DFT results

| Formula | Space group | Case | Method | V/N [Å³ per atom] | experiment |
|---|---|---|---|---|---|
| Nb3In | Pm-3n | - | MS2 | 18.4 | volume = 18.64 Å³/atom (diffraction) |
| MgO | Fm-3m | -0.5% biaxial strain in the (001) plane | PBE+D3(BJ) | 9.2 | unstrained MgO (Fm-3m): volume = 9.44 Å³/atom (diffraction) |
| TaGe | P63/mmc | - | PBEsol | 21.5 | - |
| K2SrMgBi2 | Pmc21 | - | r²SCAN+rVV10 | 35.0 | - |
| Cs3BO3 | Cmcm | - | PBE | 26.6 | - |
| KFeF4 | Cmc21 | - | r²SCAN+rVV10 | 14.4 | KFeF4 (Pmn21): volume = 15.11 Å³/atom (diffraction) |
| Zn4Te3O | P-43m | - | PBE | 24.2 | - |
| SrIn2Se4 | I422 | - | r2SCAN | 29.7 | - |
| zinc-blende CdTe | F-43m | +1.2% biaxial strain in the (001) plane | r2SCAN | 35.3 | unstrained CdTe (F-43m): volume = 34.01 Å³/atom (diffraction) |
| Ba4CdO5 | I4/mmm | - | SevenNet-0 (machine-learned potential) | 20.6 | - |
| rock-salt SnSe | Fm-3m | - | PBE | 27.7 | volume = 27.27 Å³/atom (diffraction) |
| GaSn3F9 | R-3 | - | r²SCAN+rVV10 | 16.1 | - |
| CsCaBr3 | P63/mmc | - | PET-OMAD-S+D3(BJ) (machine-learned potential) | 33.5 | - |
| RhRu | P3m1 | - | SevenNet-0 (machine-learned potential) | 14.3 | - |
| cubic SrF2 | Fm-3m | +1.5% biaxial strain in the (110) plane | WC | 16.2 | unstrained SrF2 (Fm-3m): volume = 15.54 Å³/atom (diffraction) |
| RhAsO | Pca21 | - | r²SCAN+rVV10 | 13.2 | - |
| PrRhGe3 | I4mm | - | r2SCAN | 19.6 | - |
| InGa2AlO6 | R3 | +1.5% uniaxial strain along [1-100] | PBEsol | 10.2 | - |
| B1 RbCl | - | - | PBEsol+D3(BJ) | 32.8 | volume = 35.63 Å³/atom (diffraction) |
| LiPbBO3 | P3 | - | r2SCAN | 14.8 | - |
| Pd2Cu3Zn4In | R-3m | - | r2SCAN | 13.9 | - |
| Hf2GeH4 | I4/mcm | - | PBE | 9.4 | - |
| CsNdCdTe3 | Cmcm | - | r2SCAN | 39.9 | volume = 38.20 Å³/atom (293 K, diffraction) |
| LaGdI6 | R-3 | - | r²SCAN+rVV10 | 47.8 | - |